At the DFT-r2SCAN level, Ca<sub>3</sub>Mg<sub>2</sub>Cu<sub>2</sub>P<sub>4</sub> (calcium magnesium copper phosphide) [P-3m1] shows a mean atomic volume of 20 Å³/atom.
At the DFT-r2SCAN level, Ti<sub>2</sub>Cr<sub>4</sub>Si<sub>3</sub>C<sub>3</sub> [C2/c] shows a mean atomic volume of 11 Å³/atom.
According to r2SCAN+U, Sr<sub>2</sub>FeHfO<sub>6</sub> (strontium iron hafnium oxide) [Fm-3m] has a mean atomic volume of 13 Å³/atom.
At the DFT-r2SCAN level, the Co-Pt compound CoPt<sub>2</sub> [C2/m] shows a mean atomic volume of 14 Å³/atom.
According to DFT-r2SCAN, the Pd-Pt-Ag compound Pd<sub>2</sub>Pt<sub>9</sub>Ag [P4/mmm] has a mean atomic volume of 15 Å³/atom.
At the HSE06+D3 level, Al2HfF6 [P-3m1] shows a mean atomic volume of 17 Å³/atom.
According to DFT-r2SCAN, Th2NBiO [P3m1] has a mean atomic volume of 22 Å³/atom.
According to r2SCAN+D3(BJ)-ATM+SOC, the Y-Ag-Cu-In compound YAgCuIn [Imm2] has a mean atomic volume of 19 Å³/atom.
As measured, NaTaO3 (Pnma) has a volume of 12.54 Å³/atom (diffraction). At the DFT-PBEsol level, NaTaO<sub>3</sub> (sodium tantalum oxide) [R3c] shows a mean atomic volume of 12 Å³/atom.
In the lab, RbAlO2 (Fd-3m) shows a volume of 15.47 Å³/atom (diffraction). According to DFT-r2SCAN, RbAlO<sub>2</sub> (rubidium aluminum oxide) [Fd-3m] has a mean atomic volume of 16 Å³/atom.
At the r2SCAN+rVV10 level, RbTlGeOSe<sub>2</sub> [C2/m] shows a mean atomic volume of 28 Å³/atom.
According to DFT-r2SCAN, ScZrSe<sub>3</sub> (scandium zirconium selenide) [C2/m] has a mean atomic volume of 24 Å³/atom.
According to DFT-PBEsol, In5AlAsP5 [R3] has a mean atomic volume of 25 Å³/atom.
At the DFT-PBEsol level, W<sub>2</sub>AlSi<sub>3</sub> (tungsten aluminum silicide) [P4mm] shows a mean atomic volume of 14 Å³/atom.
At the DFT-r2SCAN level, the Ta-In compound Ta<sub>8</sub>In [I4/mmm] shows a mean atomic volume of 18 Å³/atom.
When unstrained VRu (Pm-3m) is measured, the volume is 13.37 Å³/atom (diffraction). At the rev-vdW-DF2 level, B2 VRu [Pm-3m] (+3% biaxial strain in the (110) plane) shows a mean atomic volume of 14 Å³/atom.
According to r2SCAN+rVV10, Cd<sub>2</sub>ZnSe<sub>3</sub> (cadmium zinc selenide) [Imm2] has a mean atomic volume of 26 Å³/atom.
According to DFT-r2SCAN, BaIrTe<sub>3</sub> (barium iridium telluride) [P2<sub>1</sub>/c] has a mean atomic volume of 34 Å³/atom.
At the r2SCAN+U level, Bi<sub>2</sub>FeTiO<sub>6</sub> (bismuth iron titanium oxide) [C2/c] shows a mean atomic volume of 13 Å³/atom.
According to DFT-r2SCAN, the Sr-Ca-Mg compound Sr<sub>5</sub>CaMg [P4/mmm] has a mean atomic volume of 51 Å³/atom.
At the SevenNet-l3i5 (machine-learned potential) level, MgCd<sub>2</sub>Zn<sub>5</sub>O<sub>8</sub> (magnesium cadmium zinc oxide) [Pm] shows a mean atomic volume of 13 Å³/atom.
According to DFT-r2SCAN, the Ni-Ga-Al compound Ni<sub>6</sub>GaAl<sub>3</sub> [P2<sub>1</sub>/m] has a mean atomic volume of 11 Å³/atom.
In experiments on unstrained ZnO (P63mc), the volume is 11.90 Å³/atom (293 K, diffraction). At the optB88-vdW level, wurtzite ZnO [P63mc] (+0.5% uniaxial strain along [1-100]) shows a mean atomic volume of 12 Å³/atom.
Measurements on unstrained CoSi2 (Fm-3m) find a volume of 12.87 Å³/atom (diffraction). According to GFN1-xTB (tight binding), fluorite-type CoSi2 [Fm-3m] (-3% uniaxial strain along [111]) has a mean atomic volume of 14 Å³/atom.